{"compound": "AgCrGeS3", "space_group": "Cmcm", "method": "DFT (r2SCAN)", "cell volume per atom [Å^3/atom]": 19.5}
{"compound": "ZrGa3", "space_group": "#221", "measured": "ZrGa3 (I4/mmm): volume = 17.21 Å³/atom (diffraction)", "method": "DFT (r2SCAN)", "cell volume per atom [Å^3/atom]": 17.1}
{"compound": "InSbCl6", "space_group": "#12", "method": "DFT (PBEsol)", "cell volume per atom [Å^3/atom]": 29.0}
{"compound": "RhIrP", "space_group": "F-43m", "method": "DFT (r2SCAN)", "cell volume per atom [Å^3/atom]": 14.1}
{"compound": "Nd2As4O9", "space_group": "#2", "method": "DFT (r2SCAN)", "cell volume per atom [Å^3/atom]": 15.9}
{"compound": "TaRu5Al4", "space_group": "#123", "method": "AM05", "cell volume per atom [Å^3/atom]": 13.7}
{"compound": "FeNi2Ir", "space_group": "#123", "method": "DFT (r2SCAN)", "cell volume per atom [Å^3/atom]": 12.0}
{"compound": "Zr2BTe", "space_group": "#166", "method": "HSE12s", "cell volume per atom [Å^3/atom]": 19.3}
{"compound": "MgPtSe2", "space_group": "#71", "method": "r2SCAN+rVV10", "cell volume per atom [Å^3/atom]": 22.6}
{"compound": "CsInI3", "space_group": "R-3", "method": "DFT (r2SCAN)", "cell volume per atom [Å^3/atom]": 45.7}
{"compound": "Rb2Na3InBr6", "space_group": "#12", "method": "r2SCAN+rVV10", "cell volume per atom [Å^3/atom]": 31.5}
{"compound": "CsKMgSe2", "space_group": "#119", "method": "DFT (LDA)", "cell volume per atom [Å^3/atom]": 31.9}